DFT results

Crystal & Symmetry & System & experiment & Theory & Remark & Result \\
\hline
Re2 Yb1 & P6$_3$/mmc, hexagonal & - & - & r²SCAN & - & bulk modulus 209 GPa \\
alpha-LiAlO2 & R-3m & - & LiAlO2 (P41212): volume = 10.43 Å³/atom (345 K, diffraction) & PET-MAD-S 1.6 (machine-learned potential) & - & volume 8.0 Å³ per atom \\
ScGaO3 & R32 & - & - & revPBE & doubtful & hole mass (harmonic mean over directions) 1.440 m_e \\
Nb1 P1 Rh1 & Pnma, orthorhombic & - & - & r²SCAN & - & net magnetic moment 0.00 μB per atom \\
BaAsCl & Pnma & - & - & GGA-PBE & - & density 4.70 g/cm³; energy above competing phases 28 meV/atom; cohesive energy 3.79 eV/atom; states at Fermi level 0.04 per eV per atom \\
Y4Pb3Si & Amm2 & - & - & r²SCAN & - & net magnetic moment 0.00 μB per atom \\
Mg3V2Al18 & Fd-3m & - & - & r²SCAN & - & formation energy -0.15 eV per atom \\
Ag1 Cu2 Pt1 & I-4m2, tetragonal & - & - & r²SCAN & - & lowest optical phonon at the zone centre (negative if imaginary) 128.2 cm⁻¹ \\
Cl1 I1 Zn1 & P4$_2$/nmc, tetragonal & temperature: 300, bands: hse06, carriers: holes, doping: 19 & - & strained cells' levels (r2SCAN, without spin-orbit coupling) & - & holes' deformation potential 1.9 eV \\
Ga2 S4 Zn1 & I-42m, tetragonal & - & - & r²SCAN & - & net magnetic moment 0.00 μB per atom \\
AgCu2Al & P-3m1 & - & - & PET-MAD-S 1.6 (machine-learned potential) & - & lowest optical phonon at the zone centre (negative if imaginary) 73.04 cm⁻¹ \\
Cs2LiTlCl6 & Fm-3m & - & - & r2SCAN+rVV10 & - & density 4.16 g/cm³; energy above competing phases -6 meV/atom; cohesive energy 3.16 eV/atom \\